Calculated properties

crystal; symmetry; case; lab value; method; remark; result
trigonal S₆Sn₂Zr; No. 162; -; -; r2SCAN; -; net moment 0.00 μB/atom
WP2; Cmc21; (041) surface; -; PBE; -; surface energy 1.69 J/m2
ST12 C; -; -; C (Fd-3m): volume 5.67 Å³/atom (323 K, diffraction); r2SCAN; -; volume 5.6 Å³/atom
AlAs; -; -2.4% biaxial strain in the (110) plane; unstrained AlAs (F-43m): electron mass 0.71 m_e (low temperature); PBEsol; doubtful: the result may have an error that comes from the set-up or the analysis; mean electron mass 0.32 m_e
Rb3Cu2Ge2Cl13; Pmm2; -; -; r2SCAN+rVV10; -; energy of formation -1.38 eV/atom
trigonal Br₆CeCs₂; No. 164; -; -; r2SCAN+rVV10; -; energy of formation -1.99 eV/atom
rhombohedral PbRh₄TlY₂; No. 166; -; -; r2SCAN; -; energy of formation -0.59 eV/atom
hexagonal NbS₂Sn; No. 187; -; NbS2Sn (P63/mmc): volume 20.78 Å³/atom (diffraction); r2SCAN; -; volume 21.1 Å³/atom
tetragonal Ga₄Na; No. 139; -; -; phonons alone in PBEsol, at 300 K; -; mean free path of electrons at 300 K 13.5 nm
rhombohedral BiI₃Xe; No. 160; -; -; r2SCAN+rVV10; -; volume 47.1 Å³/atom
tetragonal NaRb₂Sb₂Y; No. 115; -; -; HSE06; -; calculated band gap 1.91 eV
orthorhombic KScSe₃Zn; No. 63; -; -; r2SCAN+rVV10; -; net moment 0.00 μB/atom
orthorhombic PtSc₂; No. 62; -; -; r2SCAN; -; net moment 0.00 μB/atom
A7 Sb; -; at 0.5 GPa; Sb (R-3m) at ambient pressure: volume 29.96 Å³/atom (4 K, diffraction); PBEsol; -; volume 29.5 Å³/atom
α-BLi₃N₂; -; -; -; HSE06; without LO-TO splitting; top optical phonon 1733 cm-1
orthorhombic EuLi₃MoN₄; No. 23; U: 5, valence: 3; -; r2SCAN+U, with Eu³⁺ and U = 5 eV; -; "position of the highest filled 4f level by r2SCAN+U -4.9 eV; position of the lowest empty 4f level by r2SCAN+U 0.5 eV"
tetragonal C₃Ti₂Zr; No. 139; -; -; r2SCAN; doubtful: it includes the strain energy of another functional's geometry; energy of formation -0.96 eV/atom
trigonal CuSe₂Ti; No. 156; -; -; r2SCAN; -; volume 19.6 Å³/atom
double perovskite Ba₂CaO₆Te; -; -; -; r2SCAN; -; energy of formation -2.63 eV/atom
tetragonal B₄C₂Pr; No. 139; -; -; r2SCAN; -; bulk modulus 229 GPa
tetragonal BaGeLi₂S₄; No. 121; start: r²SCAN; band gap 3.66 eV (powder); GW (G0W0@r2SCAN); -; calculated band gap 4.04 eV
trigonal AlCu₂Pt; No. 164; -; -; PBEsol; -; phonon-limited resistivity at 300 K 6.3 μΩ cm
monoclinic BrLuO₃Ti; No. 12; -; -; r2SCAN; -; density 6.36 g/cm³
tetragonal ordered Si₀.₅Ge₀.₅O₂; No. 109; -; -; PBEsol; -; "transverse speed of sound in a polycrystal 5.557 km/s; elastic Debye temperature 894.2 K"
monoclinic Al₂Ni₃O₈; No. 12; -; -; r2SCAN+U; -; "density 4.60 g/cm³; states at Fermi level 0.317 per eV per atom"
rhombohedral AlBN₂; No. 160; -; -; GW (G0W0@PBE); -; calculated smallest direct gap 5.502 eV
LiPd2Sn; -; (110) film, about 9 Å thick; -; PBE; -; "lattice constant a 4.491 Å; lattice constant b 6.352 Å; mean distance to the nearest neighbour 2.671 Å; height between the outermost atoms 7.006 Å"
Cu3MgS8; R-3; -; -; r2SCAN; -; "width of the clear window above the lowest plasmon 0.00 eV; width of the hyperbolic range of photon energy 0.00 eV; chroma C* 21; lightness L* 45; redness a* -6; yellowness b* -20"
orthorhombic ErO₃Rh; No. 62; -; -; r2SCAN; 4f moments left out; net moment 0.00 μB/atom
orthorhombic Ga₈Pt₃U₃; No. 71; -; -; r2SCAN; -; volume 18.6 Å³/atom
Cu4BrCl3; P-43m; -; -; GFN1-xTB (tight binding); -; volume 21.7 Å³/atom
tetragonal Al₂InN₄Y; No. 82; -; -; PET-MAD-S 1.6 (machine-learned potential); -; "lowest optical phonon at the zone centre (negative if imaginary) 167.5 cm⁻¹; mean lattice thermal conductivity at 300 K 20.85 W/(m K); lattice thermal conductivity across the c axis at 300 K 22.31 W/(m K); lattice thermal conductivity along the c axis at 300 K 17.95 W/(m K); mean lattice thermal conductivity at 300 K with a single isotope of each element 20.89 W/(m K)"